Simulation summary

Q: What does r2SCAN+U give for β-MnO2 (P42/mnm)?
A: The 1D u_rms(Mn) at 0 K is 0.033 Å and the 1D u_rms(O) at 0 K is 0.051 Å.

Q: What does r2SCAN+rVV10 with HSE06 band edges give for the monoclinic As2S3(010)/tetragonal MnF2(100) interface?
A: The hole barrier from As2S3 into MnF2 is 0.770 eV and the electron barrier from MnF2 into As2S3 is -1.34 eV.

Task: estimate the r2SCAN meta-GGA result for Ca4InGe (C2/c).
Answer: ⟨V_Bader⟩(Ca) 18.2 Å^3, ⟨V_Bader⟩(In) 74.2 Å^3 and ⟨V_Bader⟩(Ge) 40.9 Å^3

Task: estimate the r2SCAN meta-GGA result for Mg8IrPd2 (Immm).
Answer: density of states at the Fermi energy 0.36 per eV per atom

Q: What does r2SCAN+rVV10 give for C6H10Ag2I2N2S2 (P-1)?
A: The second-order elastic constant C24 is 2.8 GPa, the second-order elastic constant C25 is 0.0 GPa, the second-order elastic constant C26 is 0.5 GPa, the second-order elastic constant C34 is 3.5 GPa, the second-order elastic constant C35 is 3.9 GPa and the second-order elastic constant C36 is 1.2 GPa.

Q: What does r2SCAN+rVV10 give for Ba2Au2SbAs (P-6m2)?
A: The ħω_p is 1.22 eV, the r.m.s. Fermi speed is 5.21 ×10⁵ m/s, the ρλ is 196 ×10⁻¹⁶ Ω m², the smallest intraband plasma frequency is 0.23 eV, the maximum Drude plasma frequency is 1.49 eV and the product of resistivity and electron mean free path along the most favourable axis is 134 ×10⁻¹⁶ Ω m².

Task: estimate the r2SCAN+rVV10 with HSE06 band edges result for WTeS on MoSi2N4 (remark: this method failed a lab check: barrier for holes).
Answer: hole barrier from MoSi2N4 into WTeS 0.0339 eV

Task: estimate the r2SCAN+rVV10 result for Rb2TlAgCl4 (Cmcm).
Answer: E_hull 63 meV atom⁻¹, crystal binding energy relative to isolated atoms 3.11 eV/atom, volumetric mass density 4.10 g/cm3 and DFT+SOC formation energy -1.533 eV/atom

Task: estimate the r2SCAN+rVV10 result for C2/c ZnSiO3(110) on I-42d CuInS2(101).
Answer: interfacial work of separation 0.92 J/m2, shortest distance across the interface 2.12 Å and potential step due to the interface dipole 0.46 eV

Task: estimate the r2SCAN+rVV10 with HSE06 band edges result for I on the Te site in rhombohedral Bi2Te3 (R-3m) (multiplicity 6, Wyckoff letter c, fractional position 0, 0, 0.21) (remark: further charges may be stable).
Answer: (0/+) donor level above the valence band 0.85 eV and (0/+) donor level below the conduction band 0.00 eV

Task: estimate the r2SCAN meta-GGA result for Rh2Pd2CdZn3 (P4/mmm).
Answer: magnetization M 0.00 μB/atom

Task: estimate the PET-OMat-S (machine-learned potential) result for Mo2IrSi3 (P4/mmm).
Answer: Voigt–Reuss–Hill shear modulus 58.18 GPa, modulus of elasticity (Hill average) 160.1 GPa, elastic stiffness coefficient c11 273.7 GPa, elastic stiffness coefficient c12 200.8 GPa, elastic stiffness coefficient c13 166.3 GPa and elastic stiffness coefficient c33 317.2 GPa

Q: What does LDA+U give for Sc2ZnSnO6 (R3)?
A: The cell volume per atom is 11.2 Å³/atom.

Q: What does HSE06 hybrid DFT give for LaGa2 (Fd-3m)?
A: The cell volume per atom is 21.8 Å³/atom.
Experimentally, LaGa2 (P6/mmm) has a volume of 23.71 Å³/atom (diffraction).

Q: What does AK13 give for MgZn3SeTe3 (P3m1) (at the lattice parameters of MgCd3SeTe3)?
A: The CBM effective mass is 0.24 m_0.

Task: estimate the r2SCAN+rVV10 result for K2NpI6 (R-3).
Answer: ⟨V_Bader⟩(K) 24.4 Å^3, ⟨V_Bader⟩(Np) 21.1 Å^3 and ⟨V_Bader⟩(I) 53.5 Å^3

Q: What does r2SCAN meta-GGA give for the Mössbauer signal from 119Sn nuclei in La8GaSn2 (C2/m)?
A: The Sn isomer shift relative to CaSnO3 or SnO2 is 1.83 mm/s, the quadrupole splitting (QS) at the Sn site is 0.43 mm/s, the principal component of the electric field gradient at the tin site is -4.65 ×10²¹ V/m² and the electric field gradient asymmetry η at the tin nucleus is 0.84.

Task: estimate the r2SCAN+rVV10 result for cubic KH(100) on a cubic ZnSe(100) substrate.
Answer: interfacial work of separation 0.79 J/m2, shortest distance across the interface 1.69 Å and potential step due to the interface dipole -2.57 eV

Q: What does PET-OMat-S (machine-learned potential) give for MnCu2Pt2Pd4 (Imm2)?
A: The bulk modulus B0 is 140 GPa.

Task: estimate the r2SCAN with HSE06 band edges result for vanadium on the Sn site in Zn2SnSiP4 (I-4).
Answer: (0/+) donor level above the valence band 0.07 eV, (0/+) donor level below the conduction band 1.88 eV, (-/0) acceptor level above the valence band 0.74 eV and (-/0) acceptor level below the conduction band 1.20 eV

Q: What does r2SCAN meta-GGA give for Hf5CoSn3 (P63/mcm)?
A: The volume magnetization μ0M is 0.046 T and the DOS spin polarization at EF is -11 %.

Task: estimate the GGA-PBEsol result for BaNb2O6 (C2/m).
Answer: formation energy per atom -2.95 eV/atom

Task: estimate the r2SCAN + SOC result for p-type conduction in hexagonal Ge2Sb2Te5 (remark: The undoped crystal's own electrons and holes change the coefficient by 10 μV/K or more up to 10¹⁸ per cm³ at 300 K, up to 10¹⁹ at 600 K and up to 10²⁰ at 900 K, and the second set's often at heavier doping and lower temperature too. Those values hang on the gap, and on giving electrons and holes the same relaxation time. r2SCAN usually makes a gap too narrow. HSE06 gives these bands a gap of 0.25 eV).
Answer: 300 K Seebeck coefficient when doped to 1e+18 carriers per cubic centimeter 184 μV K⁻¹, 300 K Seebeck coefficient when doped to 1e+19 carriers per cubic centimeter 138 μV K⁻¹ and 300 K Seebeck coefficient when doped to 1e+20 carriers per cubic centimeter 112 μV K⁻¹

Task: estimate the r2SCAN meta-GGA result for La2Au15Sn2 (R-3m).
Answer: CIELAB lightness L* 77, a* coordinate in CIELAB color space 4, CIELAB b* (+ yellow, − blue) 2 and C* value in CIELAB color space 5

Task: estimate the r2SCAN+U result for Li4UF8 (Pnma).
Answer: E_hull 13 meV atom⁻¹ and volumetric mass density 4.93 g/cm3

Task: estimate the r2SCAN with HSE06's shift result for amorphous Sb18Te76Se6 (remark: a learned potential made the glass).
Answer: refractive index n at λ = 1550 nm 5.493

Task: estimate the r2SCAN+U result for MgCo2SbO6 (R3) (absolute temperature 600 K).
Answer: phonon thermal conductivity in the a direction inside one 100 nm grain 4.8 W/(m·K), phonon thermal conductivity in the b direction inside one 100 nm grain 4.8 W/(m·K) and lattice thermal conductivity along the c axis within a single 100 nm grain 3.3 W/(m·K)

Task: estimate the r2SCAN meta-GGA result for CaLa4Al2 (R-3m).
Answer: absolute value of the nuclear quadrupole coupling constant of aluminum 0.566 MHz and highest-frequency Al NQR line 0.170 MHz

Task: estimate the r2SCAN+rVV10 result for SrZnSb (C2/m).
Answer: second-order elastic constant C11 106 GPa, second-order elastic constant C12 27.9 GPa, second-order elastic constant C13 18.4 GPa, second-order elastic constant C22 69.7 GPa, second-order elastic constant C23 26.0 GPa and second-order elastic constant C33 70.4 GPa

Task: estimate the SevenNet-0 (machine-learned potential) result for Rb2O (R-3m).
Answer: cell volume per atom 33.5 Å³/atom
Experiment gives Rb2O (Fm-3m) a volume of 25.52 Å³/atom (diffraction).

Q: What does HSE06 hybrid DFT give for a Si vacancy in wurtz-stannite Cu2MgSiSe4 (remark: further charges may be stable)?
A: The (3-/2-) triple acceptor level above the valence band is 1.67 eV, the (3-/2-) triple acceptor level below the conduction band is 0.50 eV, the (4-/3-) transition level above the valence band is 2.11 eV and the (4-/3-) transition level below the conduction band is 0.07 eV.

Task: estimate the r2SCAN meta-GGA result for VPdGa2 (P4/mmm).
Answer: V 3d orbital occupancy per atom 3.9, occupied V 3d band centre relative to EF -1.77 eV, Pd 4d orbital occupancy per atom 9.3, occupied Pd 4d band centre relative to EF -3.54 eV, Ga 4s orbital occupancy per atom 1.0 and occupied Ga 4s band centre relative to EF -7.44 eV